## Ga4Ca3O9 (No. 35)
DFT (r2SCAN) results
remark: without LO-TO splitting
ω_max(Γ): 784 1/cm

## La2CCl2 (P-3m1)
rVV10 results
remark: without LO-TO splitting
ω_max(Γ): 426 1/cm

## SnAuCu (No. 139), +1.5% biaxial strain in the (001) plane
hybrid DFT (HSE06) results
remark: without LO-TO splitting
ω_max(Γ): 170 1/cm

## ZnNaP (No. 194)
PET-OMat-S (machine-learned potential) results
remark: without LO-TO splitting
ω_max(Γ): 328 1/cm

## D03 AlCu3
MACE-MPA-0 (machine-learned potential) results
remark: without LO-TO splitting
ω_max(Γ): 286 1/cm

## Ga5As4Sb (No. 82)
DFT (PBEsol) results
remark: without LO-TO splitting
ω_max(Γ): 258 1/cm

## AlTlCu2OSe3 (No. 1)
DFT (r2SCAN) results
remark: without LO-TO splitting
ω_max(Γ): 684 1/cm

## SrP7 (P21/c)
DFT (r2SCAN) results
remark: without LO-TO splitting
ω_max(Γ): 478 1/cm

## Y3AsTe2 (No. 164), +0.75% biaxial strain in the (0001) plane
DFT (PBEsol) results
remark: without LO-TO splitting
ω_max(Γ): 210 1/cm

## MnS2 (No. 166), +3.6% biaxial strain in the (0001) plane
DFT (LDA) results
remark: without LO-TO splitting
ω_max(Γ): 351 1/cm
experiment: unstrained MnS2 (pyrite, Pa-3): highest zone-centre phonon 480 cm⁻¹ (powder, Raman scattering in diamond anvil cell)

## Ti5In (P-62m), -1% biaxial strain in the (0001) plane
DFT (PBEsol) results
remark: without LO-TO splitting
ω_max(Γ): 261 1/cm

## Cu2B2S3Se (No. 5)
PET-OMat-S (machine-learned potential) results
remark: without LO-TO splitting
ω_max(Γ): 631 1/cm

## BiSr3Br3 (No. 221)
DFT (PBEsol) results
remark: without LO-TO splitting
ω_max(Γ): 155 1/cm

## AuIrTi4 (No. 123), on the lattice of Ti4IrCu
hybrid DFT (HSE06) results
remark: without LO-TO splitting
ω_max(Γ): 382 1/cm

## α-Sn (No. 227), +1% biaxial strain in the (110) plane, other dimensions held
DFT (LDA) results
remark: without LO-TO splitting
ω_max(Γ): 188 1/cm
experiment: Sn (diamond cubic (alpha-Sn), Fd-3m): highest zone-centre phonon 198 cm⁻¹ (film, 300 K, Raman spectroscopy)

## PbCl4 (No. 121)
sX-LDA results
remark: without LO-TO splitting
ω_max(Γ): 347 1/cm